Simulation summary

[HSE06] Zn₂HgIn₃P₃S₃ [Cm, monoclinic]: mixing energy relative to HgInPS and ZnInPS in the R3m structure = -4.425 meV/atom
[r²SCAN] HfTiOS [R3m, rhombohedral]: resistivity–mean free path product in the basal plane = 11.48 10⁻¹⁶ Ω m², ρλ product along [001] = 19.50 10⁻¹⁶ Ω m²
[HSE06] C₁₀H₂₀CdN₁₀O₁₀ [P1̄, triclinic]: calculated direct gap E_g^dir = 4.46 eV, calculated band gap with SOC = 4.42 eV
[r²SCAN] CaAgInF₆ [P4₂nm, tetragonal]: maximum Pockels coefficient r_max = 0.53 pm/V, maximum n³r = 1.81 pm/V, largest n³r divided by the dielectric constant along the field = 0.31 pm/V
[HSE06] LiCa₃RuO₆ [R3̄c, rhombohedral]: formation enthalpy = -2.33 eV/atom
[r²SCAN] YPt₂Al₂ [I4/mmm, tetragonal]: density of states at the Fermi level = 0.50 per eV per atom
[r2SCAN+rVV10] 1T-TaSe₂ [P3̄m1, trigonal]: free-carrier plasma energy without interband screening = 4.46 eV, smallest eigenvalue of the unscreened plasma frequency tensor = 2.33 eV, lowest plasmon energy ħω_pl = 21.02 eV, −ε_1/ε_2 at 633 nm = 0.24, solar absorptance at zero transmittance = 54 %; vs experimental value: TaSe2 (P63/mmc): plasma energy 0.746 eV (along c, from the spectral weight below 2,000 cm⁻¹, by infrared reflectivity, on a single crystal)
[r²SCAN] LaPd5Ge2 [Immm]: La 5d PDOS per atom integrated over occupied states = 2.0, centroid of the occupied La 5d PDOS (E_F = 0) = -2.68 eV, La 4f PDOS per atom integrated over occupied states = 0.2, centroid of the occupied La 4f PDOS (E_F = 0) = -2.19 eV, Pd 4d PDOS per atom integrated over occupied states = 9.3, centroid of the occupied Pd 4d PDOS (E_F = 0) = -3.34 eV
[r²SCAN] YMgCu₄ [F4̄3m, cubic]: position of the reflectivity dip = 410 nm, dip reflectance = 48 %
[r2SCAN+rVV10] rhombohedral KNdTe₂(0001)/hexagonal MoTe₂(0001) interface: W_sep = 0.225 J m-2, minimum distance across the interface d_min = 3.47 Å, interface dipole barrier = -1.51 eV
[r2SCAN + spin-orbit coupling] CuPt-ordered GaAs₀.₅P₀.₅, holes: thermoelectric power at 300 K and a carrier density of 1e+18 cm⁻³ = 393 uV/K, thermoelectric power at 300 K and a carrier density of 1e+19 cm⁻³ = 220 uV/K, thermoelectric power at 300 K and a carrier density of 1e+20 cm⁻³ = 104 uV/K, thermoelectric power at 300 K and a carrier density of 1e+21 cm⁻³ = 40 uV/K
[r2SCAN + spin-orbit coupling] LuFeB4 [Pbam]: anisotropy constant K = 0.88 MJ/m³, magneto-crystalline anisotropy energy E_MCA = 0.30 meV per magnetic atom
[r²SCAN] ScFe [P21/m]: density = 4.87 g/cm^3, formation energy ΔE_cp relative to the most competing phases = 45 meV/atom, cohesion energy = 4.42 eV/atom, electronic density of states at the Fermi level N(E_F) = 0.69 per eV per atom
[r²SCAN] (101̄0) SrAlSiH surface [P3m1, trigonal], terminated by AlH over Si and, on the other side, terminated by Sr over Si: average surface formation energy = 0.99 J m-2, energy separation of unfilled surface states below the conduction-band bottom = 0.15 eV, tensile surface stress averaged over both faces and all in-plane directions = 1.2 N/m
[r²SCAN] ScMg₁₄Zr [P4/mmm, tetragonal]: imaginary part of the dielectric constant due to interband transitions at 3 eV = 11, imaginary part of the dielectric constant due to interband transitions at 5 eV = 1.6
[r2SCAN+rVV10] NaPaCl₆ [R3̄, rhombohedral]: calculated band gap E_g = 2.99 eV
[r²SCAN] ScPd3Au3 [R-3]: real part of the dielectric function at 633 nm = -1.5, ε_2 at 633 nm = 22
[HSE06] RbTlSe [R3m]: lowest ω_opt(Γ) (< 0 if imaginary) = 59.88 1/cm
[HSE06] beta-Cu₂As₂O₇: highest Cu on-site moment magnitude within atom-centered spheres = 0.78 μB
[HSE06 + spin-orbit coupling] GaPSb (Sb content 62.5%)/InGaP (In content 68.75%) heterostructure on GaAs(001): valence band step from the second layer to the first layer = 1.019 eV, calculated E_g(first layer) = 0.919 eV, calculated E_g(second layer) = 1.670 eV
[r²SCAN] Cu₂ZrSeS₂ [C2/m, monoclinic]: nearest-neighbour Cu–S distance = 2.28 Å, nearest-neighbour Cu–Se distance = 2.38 Å, nearest-neighbour Zr–S distance = 2.44 Å
[r²SCAN] Sc₄Rh₃Ag [P4/mmm, tetragonal]: Sc 3d PDOS per atom integrated over occupied states = 1.8, centroid of the occupied Sc 3d PDOS (E_F = 0) = -2.46 eV, Rh 4d PDOS per atom integrated over occupied states = 8.4, centroid of the occupied Rh 4d PDOS (E_F = 0) = -2.92 eV, Ag 4d PDOS per atom integrated over occupied states = 9.8, centroid of the occupied Ag 4d PDOS (E_F = 0) = -5.40 eV
[r²SCAN] Cu3NbSe3S [R3m]: max. thickness-shear k² = 1.1 %, maximum clamped-film piezoelectric constant e_31,f = 0.15 C/m², maximum harvesting FOM (e_31,f)²/(ε_0ε_r) = 0.34 GPa
[r²SCAN] Rb₂Rh₂NpS₆ [C2/m, monoclinic]: cohesion energy = 4.36 eV/atom, density = 5.04 g/cm^3